compound  space group  case  lab value  theory  cell volume per atom [Å^3/atom]
tetragonal TiZrBa₂N₄  No. 82  -  -  optB88-vdW  18.7
Re2Tc5Os2Ge  Amm2  -  -  DFT (r2SCAN)  14.2
tetragonal RuLi₆N₄  No. 137  -  -  DFT (r2SCAN)  9.7
trigonal Ga₂Co₂Ge  No. 164  -2% (0001) biaxial strain  -  DFT (PBEsol)  13.0
rock-salt YN  Fm-3m  +0.5% biaxial strain in the (001) plane  unstrained YN (Fm-3m): volume 14.50 Å³/atom (diffraction)  hybrid DFT (HSE06)  14.6
cubic GaBa₃O  No. 221  -  -  DFT (PBEsol)  30.6
tetragonal Bi₂Mg₂RbCs  No. 99  -  -  DFT (LDA)  34.7
orthorhombic Zn₂Ni₆Mn  No. 69  -  -  DFT (r2SCAN)  11.3
trigonal GaB₂P₂Sb  No. 156  -  -  SevenNet-l3i5 (machine-learned potential)  16.4
triclinic Zn₂HgSSe₂  No. 1  -  -  r2SCAN+SOC  23.5
orthorhombic Cu₂BaTe₂  No. 62  -  -  r2SCAN+rVV10  25.3
orthorhombic CuCOBr  No. 31  -  -  HSE06+D3  21.1
Heusler FeCo₂Ge  -  -  -  revTPSS  11.3
orthorhombic MnCa₂B₁₀  No. 55  -  -  DFT (r2SCAN)  10.3
trigonal TiAt₂  No. 164  -  -  r2SCAN+rVV10  36.1
hexagonal NbTaGe  No. 189  -  -  DFT (r2SCAN)  17.0
hexagonal Os₃Y₂Si  No. 194  -  -  DFT (r2SCAN)  17.6
NbW5  Cmmm  -  -  DFT (r2SCAN)  16.2
FeRh4Ga5  P4/mmm  -  -  DFT (r2SCAN)  13.4
K3Li3P2  R-3m  -  -  MACE-MPA-0 (machine-learned potential)  26.8
monoclinic ReTlF₆  No. 12  -  -  DFT (r2SCAN)  16.6
orthorhombic In₂Ru  No. 70  3 GPa  -  HSEsol  17.2
Mo4Cr3WMn4In4  P-43m  -  -  SevenNet-l3i5 (machine-learned potential)  16.0
orthorhombic RhMgGe  No. 62  -  -  DFT (r2SCAN)  16.2
rhombohedral GaRbC₂O₆  No. 148  -  -  DFT (PBEsol)  12.7
orthorhombic SnGe₂Si₂  No. 44  -  -  DFT (PBEsol)  23.7
trigonal ZrInKF₆  No. 163  -  -  DFT (r2SCAN)  18.9
tetragonal AgFeO₄  No. 82  +1.6% (100) biaxial strain  -  hybrid DFT (HSE06)  15.5
alpha-Fe  -  -  volume 11.76 Å³/atom (298 K, diffraction)  DFT (r2SCAN)  11.8
tetragonal Fe₂VNbSb₂  No. 115  -  -  DFT (PBEsol)  16.4
monoclinic CoAsO₄  No. 12  2 GPa  -  HSE06+D3(BJ)  9.7
rhombohedral Al₂RaSb₂O₇  No. 155  -  -  DFT (r2SCAN)  17.8